Calculated properties

Q: What does r2SCAN+U give for NiF2 (Pbcn)?
A: The B/G is 2.53, the longitudinal wave speed c<sub>L</sub> is 6.08 km s⁻¹, the transverse sound velocity is 3.09 km s⁻¹, the mean sound speed is 3.47 km s⁻¹, the θ<sub>D</sub> is 465 K and the κ<sub>min</sub> is 1.4 W/(m·K).
In experiments on NiF2 (P42/mnm), the Debye temperature is 459 K (single crystal, from elastic constants). In experiments on NiF2 (rutile, P42/mnm), the longitudinal speed of sound is 6.147 km/s (300 K, isotropic Hill average from single-crystal elastic constants, ultrasonic pulse) and the transverse speed of sound is 3.088 km/s (300 K, isotropic Hill average from single-crystal elastic constants, ultrasonic pulse).